Calculated properties

## Li2PbZnS4 (I-4)
r2SCAN+rVV10 results
volume: 22 Å³/atom

## Na2PbHgCl6 (R3, No. 146), uniaxial [1-100] strain of -0.75%
DFT-LDA results
volume: 24 Å³/atom

## CoCrN2 (R3m, No. 160)
r²SCAN results
volume: 10 Å³/atom

## KPbInCl6 (P-31c, No. 163)
r2SCAN+rVV10 results
volume: 31 Å³/atom

## Mg16Cr3S19 (R-3m, No. 166)
r²SCAN results
volume: 17 Å³/atom

## Ba3Ti2S6 (I4/mmm, No. 139), (001) plane strained biaxially by +1%
r²SCAN results
remark: doubtful
volume: 26 Å³/atom

## Zr2Rh4In3 (C2/m)
r²SCAN results
volume: 18 Å³/atom

## Sc4BiSe3 (Pmmm, No. 47), uniaxial [010] strain of +2.4%
HSE results
volume: 22 Å³/atom

## GdMnRuPb2 (I-4m2, No. 119)
PET-OMat-S (machine-learned potential) results
volume: 23 Å³/atom

## Ca2Rh3Pt (R-3m, No. 166), at 7.5 GPa
GGA-PBEsol results
volume: 17 Å³/atom

## La8P3NS3 (R-3m), +2% biaxial strain in the (10-10) plane
r²SCAN results
volume: 28 Å³/atom

## Tc2SbO6 (C2/c, No. 15)
r²SCAN results
volume: 12 Å³/atom

## Mo2N (I41/amd, No. 141)
GGA-PBEsol results
volume: 12 Å³/atom
experiment: volume 11.76 Å³/atom (diffraction)

## In2PtAg (P4/mmm, No. 123)
WC results
remark: doubtful: it relaxed to a cell whose proportions differ from the given one's by over 8%
volume: 19 Å³/atom

## BaCa2CdCl8 (P2/m)
r2SCAN+rVV10 results
volume: 29 Å³/atom

## Ti4AgZn (P4/mmm, No. 123)
r²SCAN results
volume: 17 Å³/atom

## Ta5Cr (P4/mmm, No. 123)
r²SCAN results
volume: 17 Å³/atom

## KCdSbI5Br (P1, No. 1)
GGA-PBEsol results
volume: 41 Å³/atom

## Mg2Au9Zn (P4/mmm, No. 123)
r²SCAN results
volume: 17 Å³/atom

## Mg3Si4O10(OH)2 (P-1, No. 2)
r2SCAN+rVV10 results
volume: 11 Å³/atom
experiment: volume 10.12 Å³/atom (diffraction)

## CoPtSe4 (P2/m, No. 10)
r2SCAN+rVV10 results
volume: 19 Å³/atom

## Mn2VTe5 (C2/m)
r2SCAN+rVV10 results
volume: 26 Å³/atom

## Cs2AuCdI (P4/nmm, No. 129), at 6 GPa
HSE results
volume: 33 Å³/atom

## NiPtSn (P21/m, No. 11)
r²SCAN results
volume: 16 Å³/atom